{"formula": "HfW3Al2C2", "sg": "P3m1, #156", "xc": "PBEsol", "lowest optical phonon at the zone centre (negative if imaginary) [cm⁻¹]": 60.12, "resistivity from phonons at 300 K (in the basal plane) [μΩ cm]": 18.95, "resistivity from phonons at 300 K (along c) [μΩ cm]": 461.9, "electron-phonon coupling constant λ": 0.383, "electrons' mean free path at 300 K [nm]": 6.858}
{"formula": "Li2MnN2", "sg": "P-3m1", "case": "-1.5% uniaxial strain along [1-100]", "xc": "r2SCAN", "lowest optical phonon at the zone centre (negative if imaginary) [cm⁻¹]": 325.0}
{"formula": "TiVSiGe", "sg": "Cmm2, #35", "xc": "PBEsol", "lowest optical phonon at the zone centre (negative if imaginary) [cm⁻¹]": 21.90}
{"formula": "L10 NiCu", "sg": "P4/mmm, #123", "xc": "PBEsol", "lowest optical phonon at the zone centre (negative if imaginary) [cm⁻¹]": 201.5, "resistivity from phonons at 300 K (in the basal plane) [μΩ cm]": 3.882, "resistivity from phonons at 300 K (along c) [μΩ cm]": 4.185, "electron-phonon coupling constant λ": 0.122, "electrons' mean free path at 300 K [nm]": 19.45}
{"formula": "TiRhAl2", "sg": "P4/mmm, #123", "case": "fixed TiAgAl2 cell", "xc": "MACE-MPA-0 (machine-learned potential)", "lowest optical phonon at the zone centre (negative if imaginary) [cm⁻¹]": -28.47}
{"formula": "L12 scandium trialuminide", "xc": "r2SCAN", "lowest optical phonon at the zone centre (negative if imaginary) [cm⁻¹]": 242.7, "electron-phonon coupling constant λ": 0.201, "electrons' mean free path at 300 K [nm]": 22.66}
{"formula": "antimony telluride (Sb2Te3)", "sg": "R-3m, #166", "case": "pressure: 1 GPa", "xc": "PBE+D3", "lowest optical phonon at the zone centre (negative if imaginary) [cm⁻¹]": 54.52}
{"formula": "pyrite-type ruthenium disulfide", "case": "pressure: 9 GPa", "xc": "r2SCAN", "lowest optical phonon at the zone centre (negative if imaginary) [cm⁻¹]": 186.8}
{"formula": "hcp silver", "case": "uniaxial strain ε = +2% along [1-100]", "xc": "CHGNet 0.3.0 (machine-learned potential)", "lowest optical phonon at the zone centre (negative if imaginary) [cm⁻¹]": 47.35}
{"formula": "Mo3Ag", "sg": "Cmmm, #65", "xc": "r2SCAN", "lowest optical phonon at the zone centre (negative if imaginary) [cm⁻¹]": 31.27}
{"formula": "AgAuSn", "sg": "I4/mmm, #139", "xc": "PBE", "lowest optical phonon at the zone centre (negative if imaginary) [cm⁻¹]": 35.76}
{"formula": "HfTiSiGe", "sg": "Pm, #6", "xc": "PET-OMat-S (machine-learned potential)", "lowest optical phonon at the zone centre (negative if imaginary) [cm⁻¹]": 105.2}
{"formula": "Ti2VCN2", "sg": "I4/mmm, #139", "xc": "PET-OMat-S (machine-learned potential)", "lowest optical phonon at the zone centre (negative if imaginary) [cm⁻¹]": 215.3}
{"formula": "In2SeS", "sg": "R3m", "xc": "PET-OMAD-S+D3(BJ) (machine-learned potential)", "lowest optical phonon at the zone centre (negative if imaginary) [cm⁻¹]": 54.89, "mean lattice thermal conductivity at 300 K [W/(m K)]": 6.690, "lattice thermal conductivity across the c axis at 300 K [W/(m K)]": 8.963, "lattice thermal conductivity along the c axis at 300 K [W/(m K)]": 2.142, "mean lattice thermal conductivity at 300 K with a single isotope of each element [W/(m K)]": 6.793}
{"formula": "TiTaRu2", "sg": "P4/mmm, #123", "xc": "MACE-MPA-0 (machine-learned potential)", "lowest optical phonon at the zone centre (negative if imaginary) [cm⁻¹]": 99.43}
{"formula": "TaPt2Ga", "sg": "Fm-3m", "xc": "LDA", "lowest optical phonon at the zone centre (negative if imaginary) [cm⁻¹]": 33.79}
{"formula": "Li3Cu", "sg": "Pm-3m, #221", "xc": "r2SCAN", "lowest optical phonon at the zone centre (negative if imaginary) [cm⁻¹]": 188.0, "electron-phonon coupling constant λ": 0.495, "electrons' mean free path at 300 K [nm]": 7.936}
{"formula": "aluminum nitride (AlN)", "case": "under biaxial strain of -1% in the (0001) plane", "xc": "PBEsol", "lowest optical phonon at the zone centre (negative if imaginary) [cm⁻¹]": 229.2, "mean lattice thermal conductivity at 300 K [W/(m K)]": 338.5, "lattice thermal conductivity across the c axis at 300 K [W/(m K)]": 349.8, "lattice thermal conductivity along the c axis at 300 K [W/(m K)]": 316.0, "mean lattice thermal conductivity at 300 K with a single isotope of each element [W/(m K)]": 339.0, "observed": "unstrained AlN (P63mc): thermal conductivity 180 W/(m K) (ceramic, sintered); unstrained AlN (hexagonal, P63mc): thermal conductivity 285 W/(m K); unstrained AlN (wurtzite, P63mc): thermal conductivity 180 W/(m K) (ceramic)"}
{"formula": "WMoAgAl5", "sg": "P4/mmm, #123", "xc": "PET-OMat-S (machine-learned potential)", "lowest optical phonon at the zone centre (negative if imaginary) [cm⁻¹]": 73.43}
{"formula": "calcium cyanamide (CaCN2)", "sg": "R-3m, #166", "case": "uniaxial strain ε = +4.5% along [0001]", "xc": "PBEsol", "lowest optical phonon at the zone centre (negative if imaginary) [cm⁻¹]": 229.3, "mean lattice thermal conductivity at 300 K [W/(m K)]": 18.56, "lattice thermal conductivity across the c axis at 300 K [W/(m K)]": 16.87, "lattice thermal conductivity along the c axis at 300 K [W/(m K)]": 21.94, "mean lattice thermal conductivity at 300 K with a single isotope of each element [W/(m K)]": 18.87}
{"formula": "TaVN2", "sg": "P-6m2, #187", "xc": "PET-OMat-S (machine-learned potential)", "lowest optical phonon at the zone centre (negative if imaginary) [cm⁻¹]": 215.0}
{"formula": "wurtzite boron phosphide", "case": "pressure: 6 GPa", "xc": "GFN1-xTB (tight binding)", "lowest optical phonon at the zone centre (negative if imaginary) [cm⁻¹]": 188.3}
{"formula": "HfVB2", "sg": "P4/mmm, #123", "xc": "r2SCAN", "lowest optical phonon at the zone centre (negative if imaginary) [cm⁻¹]": 192.1, "resistivity from phonons at 300 K (in the basal plane) [μΩ cm]": 9.761, "resistivity from phonons at 300 K (along c) [μΩ cm]": 10.29, "electron-phonon coupling constant λ": 0.366, "electrons' mean free path at 300 K [nm]": 9.841}
{"formula": "half-Heusler LuNiSb", "sg": "F-43m", "xc": "PBEsol", "lowest optical phonon at the zone centre (negative if imaginary) [cm⁻¹]": 161.4, "mean lattice thermal conductivity at 300 K [W/(m K)]": 12.13, "mean lattice thermal conductivity at 300 K with a single isotope of each element [W/(m K)]": 12.32, "observed": "thermal conductivity 5.9 W/(m K) (polycrystal, 300 K, less the electrons' part, laser flash)"}
{"formula": "AlNbC", "sg": "R3m, #160", "xc": "PBEsol", "lowest optical phonon at the zone centre (negative if imaginary) [cm⁻¹]": 266.3, "resistivity from phonons at 300 K (in the basal plane) [μΩ cm]": 14.63, "resistivity from phonons at 300 K (along c) [μΩ cm]": 24.07, "electron-phonon coupling constant λ": 0.251, "electrons' mean free path at 300 K [nm]": 11.97}
{"formula": "HfTaNbN3", "sg": "I4mm", "xc": "PBEsol", "lowest optical phonon at the zone centre (negative if imaginary) [cm⁻¹]": 90.56}
{"formula": "Hf2TiC3", "sg": "P-3m1", "xc": "LDA", "lowest optical phonon at the zone centre (negative if imaginary) [cm⁻¹]": 128.9}
{"formula": "La2Se3", "sg": "P-3m1", "xc": "PBEsol", "lowest optical phonon at the zone centre (negative if imaginary) [cm⁻¹]": 67.78}
{"formula": "NbMo", "sg": "Cmme, #67", "xc": "PET-MAD-S 1.6 (machine-learned potential)", "lowest optical phonon at the zone centre (negative if imaginary) [cm⁻¹]": 86.42}
{"formula": "vanadium diboride (VB2)", "sg": "P6/mmm, #191", "case": "fixed TaB2 cell", "xc": "PBE", "lowest optical phonon at the zone centre (negative if imaginary) [cm⁻¹]": 310.9}
{"formula": "TiWN2", "sg": "P-6m2, #187", "case": "fixed HfWN2 cell", "xc": "PBEsol", "lowest optical phonon at the zone centre (negative if imaginary) [cm⁻¹]": 177.6}
{"formula": "gallium arsenide (GaAs)", "case": "uniaxial strain ε = -1.2% along [110]", "xc": "PBEsol", "lowest optical phonon at the zone centre (negative if imaginary) [cm⁻¹]": 268.0, "mean lattice thermal conductivity at 300 K [W/(m K)]": 36.68, "mean lattice thermal conductivity at 300 K with a single isotope of each element [W/(m K)]": 37.46, "observed": "unstrained GaAs (F-43m): thermal conductivity 0.46 W/(cm K) (300 K)"}